Calculated properties

r2SCAN meta-GGA gives Li2ZnGe3 [P3m1] an integrated solar absorptance A<sub>sol</sub> of an optically flat surface of 53 %, a plasmonic figure of merit −ε′/ε″ at 300 nm of 0.49, a 300 nm reflectivity of 64 %, a T<sub>vis</sub> (daylight, 10 nm thick film) of 15 % and an absolute reflectance anisotropy between polarizations at 300 nm of 6 points. DFT (PBE) gives NbTa<sub>2</sub>HfN<sub>4</sub> [Cmmm] (under an applied pressure of 1.5 GPa) a d<sub>max</sub> from Nb to its first coordination shell of 2.238 angstrom and a change in cell volume of -0.482 %. r²SCAN+D4 gives IrTeI [P3m1] a net spin moment of 0.00 Bohr magnetons per atom. DFT-LDA gives Pt5Rh3 [I4/mmm] a calculated band gap of 0.00 eV. r²SCAN+rVV10 predicts that NiCaSi [Pnma] has a net spin moment of 0.00 Bohr magnetons per atom. Experimentally, MgB2 (P6/mmm) has a resistivity of 9.6 μΩ cm (polycrystal, 300 K) and an electron–phonon coupling constant of 0.89 (polycrystal, 87.7% dense, by McMillan's formula, McMillan formula with Tc = 39 K). r2SCAN meta-GGA gives AlB2-type MgB2 [P6/mmm] a phonon resistivity ρ<sub>ph</sub> perpendicular to c at room temperature of 6.655 uOhm cm, a c-axis electron-phonon resistivity at room temperature of 6.377 uOhm cm, an electron-phonon coupling constant λ of 0.684 and a mean free path of electrons at room temperature of 18.38 nm. When unstrained TiO2 (anatase, I41/amd) is measured, the highest zone-centre phonon is 639 cm⁻¹ (powder, Raman). DFT (PBEsol) gives anatase titanium(IV) oxide ((110)-plane biaxial strain: +1.5%) (remark: without LO-TO splitting) a top zone-centre optical mode of 624 cm-1. HSE06@PBE gives tetragonal strontium acetylide a calculated min. direct gap of 3.766 eV. HSE06 hybrid DFT gives cubic rubidium germanium triiodide a calculated smallest valence-to-conduction band separation at the same k-point of 0.77 eV. r2SCAN meta-GGA predicts that KYCO<sub>3</sub>F<sub>2</sub> [R3m] has a calculated band gap of 6.38 eV. EAM (force field) predicts that NiCoFe<sub>2</sub> [P2/m] ((100)-plane biaxial strain: -2.4%) has a strain energy of 14.77 meV/atom and a mean in-plane normal stress in the tension-positive convention of -8.990 GPa. When unstrained ZnO (P63mc) is measured, the volume is 11.80 Å³/atom (diffraction). LDA+U predicts that ZnO (zinc monoxide) (+1% uniaxial strain parallel to [0001]) has a volume of 11.5 Å3/atom. DFT (PBEsol) predicts that Re<sub>2</sub>CeSiC [Cmcm] has a log₁₀(T<sub>K</sub>/K) of 3.4, a Ce 4f⁰ weight in the Kondo model of 33 % and a 4f hybridization strength averaged over the 3 eV below the Fermi level of 132 meV. r2SCAN meta-GGA predicts that the rock salt yttrium(III) nitride(001) surface (film 14.7 angstroms in thickness) (remark: doubtful: it includes the strain energy of another functional's geometry) has a γ<sub>surf</sub> of 1.14 J m-2. DFT (PBEsol) predicts that PdIrSi<sub>2</sub> [P4/mmm] has a ρ<sub>calc</sub> of 10.95 g/cm^3, a mean nearest-neighbor separation of 2.591 angstrom, an a of 2.920 angstrom, a unit-cell edge length c of 6.312 angstrom and a mean bond length between the Ir site and its 8 nearest neighbours of 2.582 angstrom. DFT (PBEsol) predicts that Pt<sub>5</sub>Y [P6/mmm] (in the YCu<sub>5</sub> lattice) has a mean nearest-neighbor separation of 2.533 angstrom and an average distance from the Pt site to its first coordination shell of 2.471 angstrom.